Task: estimate the PET-OMat-S (machine-learned potential) result for Mg2SiGeAs4 (#82) (remark: without LO-TO splitting).
Answer: maximum zone-center phonon frequency (no LO-TO splitting) 367 cm-1

Q: What does r2SCAN give for K3AgPu2O9 (P-3m1)?
A: The calculated smallest direct band-gap energy Eg,dir is 1.02 eV and the calculated electronic band gap Eg with SOC included is 0.79 eV.

Q: What does r2SCAN+rVV10 give for CaLa4Se5 (#87)?
A: The wavelength of the reflectance dip is 420 nm and the reflectance at the dip is 8 %.

Q: What does r2SCAN with HSE06 band edges give for the crystalline Cu/HfO2 interface, interfacial oxygen 4.5 nm⁻² (remark: a learned potential made the glass; doubtful)?
A: The p-SBH is 2.368 eV.

Q: What does r2SCAN give for the (031) surface of RbLi6(BO3)2F (Pnma) (ending in 2 Li over Rb, from the bulk band edges)?
A: The E_vac − E_CBM is -0.11 eV.

Task: estimate the r2SCAN result for Sc4SbSe2S (#10).
Answer: L* value 61, redness (a*) 4, b* coordinate in CIELAB colour space 2 and C*ab 5

Task: estimate the PET-MAD-S 1.6 (machine-learned potential) result for Al4Se3O2 (#12).
Answer: incompressibility 69 GPa

Q: What does r2SCAN+rVV10 give for RbSmSe2(0001)/InP(111)B?
A: The interfacial dipole is -3.74 eV.

Q: What does r2SCAN+rVV10 give for Tl4S3(100) surface (#14) (S-terminated, with 2 Tl beneath, from the bulk band edges)?
A: The surface ionization potential is 4.44 eV.

Q: What does HISS give for a neutral vacancy on the silicon sublattice (9-fold site) in BaPd6Si4 (#187) (33-atom simulation cell)?
A: The electronic DOS in a window of about ±0.4 eV centered on the Fermi energy is 0.283 states/eV per atom.

Task: estimate the PBEsol result for CsKAg2O4 (C2) (-2% biaxial strain in the (001) plane).
Answer: minimum optical phonon frequency ω_min at the Γ point (imaginary modes negative) 58.04 cm-1, average electronic part of the relative permittivity 3.946 and direction-averaged n(0) 1.987

Q: What does HSE06 give for interstitial sodium in a-Si–O (33.3 at.% Si and 66.7 at.% O) (average over sites) (remark: this method missed its lab check; a learned potential made the glass; HSE06 spreads holes too much in silica)?
A: The vertical transition level (0 → +1) relative to the valence band maximum is 5.73 eV and the EC − Et, vertical transition 0 → +1 is 1.76 eV.

Q: What does rev-vdW-DF2 give for Pt2SeS (Fmmm) (-0.75% uniaxial strain along [100])?
A: The minimum optical phonon frequency ω_min at the Γ point (imaginary modes negative) is 62.10 cm-1.

Q: What does PBEsol give for RhPt4 (#166)?
A: The minimum optical phonon frequency ω_min at the Γ point (imaginary modes negative) is 46.38 cm-1.

Q: What does r2SCAN give for YScPdGa (#38)?
A: The Vzz at the Y nucleus is 3.51 ×10²¹ V/m², the EFG asymmetry (Y) is 0.16, the Vzz at the Sc nucleus is -1.50 ×10²¹ V/m², the EFG asymmetry (Sc) is 0.16, the Sc quadrupolar coupling magnitude is 7.96 MHz and the highest NQR transition frequency for Sc is 1.70 MHz.

Q: What does B3LYP give for Bi2I4O13 (P212121)?
A: The mean atomic volume is 17.2 Å³/atom.
Measurements on it find a volume of 15.62 Å³/atom (163 K, diffraction).